## C7H6CuMo2N4O7 in P-1
HSE06 results
calculated band gap: 2.98 eV

## K2GeSi6O15 in Cc
HSE06 results
calculated band gap: 6.51 eV

## Mg2SnS4 in Pnma
r2SCAN results
calculated band gap: 2.67 eV
measured: band gap 2.05 eV (orthorhombic, approximate)

## monoclinic Y2In2Se5S in Cm
r2SCAN+D3(BJ) results
calculated band gap: 0.81 eV

## monoclinic Rb3PaO4 in P2/c
HSE06 results
calculated band gap: 4.53 eV

## K2HfH6 in P-62m
DD-PBE0 results
calculated band gap: 5.74 eV

## rhombohedral Ba2CuO2F in R-3m, under biaxial strain of -1% in the (0001) plane
HSE06 results
calculated band gap: 3.92 eV

## SiO2 in Ia-3d, -0.75% biaxial strain in the (111) plane
DD-PBE0 results
calculated band gap: 10.64 eV
measured: unstrained SiO2 (quartz, P3121): band gap 9.3 eV (single crystal, 298 K, indirect)

## triclinic HgC12N6H8Cl2 in P-1
HSE06 results
calculated band gap: 2.56 eV

## orthorhombic Zn4SSe2Te in Cmmm
LDA+U+SOC results
calculated band gap: 0.00 eV

## tetragonal Y3Au2Zn in P4/mmm
r2SCAN results
calculated band gap: 0.00 eV

## triclinic Ag6MgMo10O33 in P1
HSE06 results
calculated band gap: 1.51 eV

## 2H-NbS2 in P63/mmc
revTPSS results
calculated band gap: 0.00 eV
measured: band gap 0 eV (a metal, no gap)

## hexagonal PtNi5 in P-6m2, lattice parameters set to CoNi5 values
HSE06 results
calculated band gap: 0.00 eV

## hexagonal LaH3O3(0001) surface in P6_3/m, film 5.7 angstroms in thickness
HSE06 results
calculated band gap: 5.44 eV

## rhombohedral Sr2AgO2Cl in R-3m
HSE06 results
calculated band gap: 4.21 eV

## rhombohedral RbCrSe2 in R3m
PBEsol results
calculated band gap: 0.82 eV

## trigonal CaMgVI6 in P312
HSE06+D3 results
calculated band gap: 3.97 eV

## tetragonal SrCo2In2 in I4/mmm, lattice parameters set to SrIr2In2 values
HSE06 results
calculated band gap: 0.00 eV

## magnesium metagermanate ilmenite
HSE06 results
calculated band gap: 5.95 eV
measured: MgGeO3 (Pbca): optical gap 5.68 eV (polycrystal, 295 K, diffuse reflectance)

## trigonal Sc4Ni6SiGe in P-3m1
HSE06 results
calculated band gap: 0.00 eV

## orthorhombic CuPtIrS4 in Imma
HSE06 results
calculated band gap: 0.92 eV

## trigonal Cs2PuF6 in P-3m1
HSE06 results
calculated band gap: 3.98 eV

## monoclinic SiTeH2 in Cm
DSH results
calculated band gap: 2.47 eV

## orthorhombic Zn2ZrO4 in Pca2_1
r2SCAN results
calculated band gap: 1.83 eV

## YxLa1−xOF (x = 0.238) in P4/nmm, statistically disordered mixed crystal
HSE06 results
calculated band gap: 6.30 eV

## NbCr2Si in Ama2
PBEsol results
calculated band gap: 0.00 eV

## SrZrN2 in R-3m
HSE06 results
calculated band gap: 1.16 eV

## tetragonal SrMgSbF in P4/nmm
r2SCAN results
calculated band gap: 1.54 eV

## orthorhombic bismuth tantalate, geometry optimized with r2SCAN
QSGW results
calculated band gap: 5.82 eV
measured: BiTaO4 (phase not stated): band gap 2.7 eV

## orthorhombic RbNbTeO6 in Imma
HSE06 results
calculated band gap: 4.08 eV

## orthorhombic MgB4 (magnesium tetraboride) in Pnma, (001) in-plane biaxial strain of +3.6%, no out-of-plane cell relaxation
HSE06 results
calculated band gap: 0.54 eV